First-principles data

Formula & Symmetry & Case & experimental value & Functional & Atomic volume [Å^3/atom] \\
\hline
Y3Pd2Sn7 & R-3m & - & - & r2SCAN meta-GGA & 25 \\
NaCl-type thorium monoantimonide & - & - & volume = 31.52 Å³/atom (diffraction) & r2SCAN+rVV10 & 32 \\
AuBi4Pd5 & Immm & pressure: 8 GPa & - & DFT (PBEsol) & 19 \\
Ge2Si3C7 & Amm2 & at 3 GPa & - & rev-vdW-DF2 & 12 \\
Li4RhTiO6 & C2 & - & - & r2SCAN meta-GGA & 9 \\
La2GeI2 & R-3m & at 6 GPa & La2GeI2 (R-3m) at ambient pressure: volume = 37.51 Å³/atom (diffraction) & rev-vdW-DF2 & 32 \\
Al2AuPd6 & C2/m & - & - & r2SCAN meta-GGA & 15 \\
K2Na2Te4Ti & C222 & - & - & HSE06 hybrid DFT & 42 \\
O7Tl2U2 & Imma & - & - & r2SCAN meta-GGA & 18 \\
CMo3 & Immm & - & - & DFT (PBEsol) & 13 \\
As2PSSc4 & Imma & - & - & PET-OMAD-S (machine-learned potential) & 19 \\
Ba2HO3Y & P4/nmm & - & - & r2SCAN meta-GGA & 19 \\
YTiCl6 & Fm-3m & - & - & DFT (PBEsol) & 31 \\
KTaMoO6 & Cc & - & - & HSE06 hybrid DFT & 16 \\
K4O12Pa3Sn & Im-3m & - & - & r2SCAN meta-GGA & 16 \\
MgNOY & P4/mmm & - & - & DFT (PBEsol) & 13 \\